Computed values

In$_{0.9375}$Ga$_{0.0625}$As$_{0.9375}$Sb$_{0.0625}$/In$_{0.9375}$Al$_{0.0625}$As$_{0.8125}$Sb$_{0.1875}$ heterostructure on InAs(001) by HSE06 + SOC => electron barrier from the first layer into the second 0.142 eV, hole barrier from the first layer into the second -0.0994 eV, calculated first layer's gap 0.202 eV, calculated second layer's gap 0.244 eV
YInSe2 (R-3m) by DFT (PBEsol) (remark: doubtful) => mean electron effective mass 0.60 m_e
AlVTe$_{2}$O$_{8}$ (P2$_{1}$/c) by DFT-LDA => volume 12.0 Å³/atom; vs measured: volume = 13.05 Å³/atom (298 K, diffraction)
intermetallic Mg$_{2}$ZrAu (P3) by PET-OMat, harmonic, on a structure that the potential relaxed and DFT didn't => lowest optical phonon at Γ (negative if imaginary) by a learned potential 21 cm⁻¹, highest phonon at Γ without the LO shift by a learned potential 317 cm⁻¹, lowest phonon among the waves that double the cell (negative if imaginary) by a learned potential 10 cm⁻¹, most imaginary phonon (negative, or 0 if there is none) by a learned potential 0 cm⁻¹, top of the phonon spectrum by a learned potential 317 cm⁻¹, mean phonon frequency by a learned potential 150 cm⁻¹
Y3PtTe (P21/m) by r²SCAN+rVV10 => electrons per atom (filled shells, Y 4d) 2.1, band centre from the Fermi level (filled shells, Y 4d) -2.29 eV, electrons per atom (filled shells, Pt 5d) 8.9, band centre from the Fermi level (filled shells, Pt 5d) -3.89 eV, electrons per atom (filled shells, Te 5s) 1.7, band centre from the Fermi level (filled shells, Te 5s) -12.40 eV
Cs3RbCa2F9 (P-3m1) by r2SCAN meta-GGA => states at the Fermi level 0.93 per eV per atom
lithium strontium lanthanum sulfide (LiSrLaS$_{3}$) (Pnma) by r2SCAN meta-GGA => quadrupole coupling size (Sr) 10.9 MHz, highest NQR line (Sr) 1.81 MHz, field gradient Vzz (La) -4.11 ×10²¹ V/m², field gradient's asymmetry (La) 0.50, quadrupole coupling size (La) 20.5 MHz, highest NQR line (La) 4.27 MHz
SrCaO2 (P-3m1) by HSE06+BSE => binding energy of the lowest direct exciton 0.588 eV, refractive index at 589 nm with excitons 2.067
niobium aluminum antimonide (Nb$_{6}$AlSb) (Pm$\bar{3}$), (111) surface plane by r2SCAN meta-GGA => work function 3.73 eV
gallium oxide (GaO) (Imm2), -1% uniaxial strain along [010] by r2SCAN meta-GGA => lattice constant a 3.082 Å, lattice constant b 8.069 Å, lattice constant c 4.888 Å, density 4.683 g/cm³, mean distance to the nearest neighbour 1.891 Å, shortest distance from O to its first shell of neighbours 1.891 Å
thallium calcium lead oxide (Tl$_{2}$CaPbO$_{6}$) (R3) by r2SCAN meta-GGA => hole mass (in the ab plane) 7.0 m_e, hole mass (along c) 6.1 m_e
intermetallic SrMgPt$_{4}$ (F$\bar{4}$3m) by r2SCAN meta-GGA => unscreened plasma energy of free electrons 4.75 eV, lowest plasmon 22.94 eV, plasmonic quality −ε1/ε2 at 633 nm 0.40, sunlight absorbed by an opaque piece 36 %, daylight through a 10 nm film 27 %, mean interband ε2 from 800 to 2500 nm 36
zirconium niobium fluoride (ZrNbF$_{6}$) (Fm$\bar{3}$m) by TPSS (remark: doubtful: it includes the strain energy of another functional's geometry) => formation energy -2.93 eV/atom
(001)-oriented Mg$_{2}$SnSiAs$_{4}$ surface (I$\bar{4}$), outermost layer half a layer of As, subsurface MgSn, from the bulk band edges by r²SCAN+rVV10 => surface ionization energy 5.46 eV
Hf2Co3Ru (R-3m) by r2SCAN meta-GGA => calculated band gap with spin-orbit coupling 0.00 eV
rhombohedral RbIO$_{3}$(11$\bar{2}$0)/tetragonal BaTiO$_{3}$(110) junction by r²SCAN+rVV10 => work of separation 0.80 J/m², shortest distance across 2.12 Å, interface dipole -0.33 eV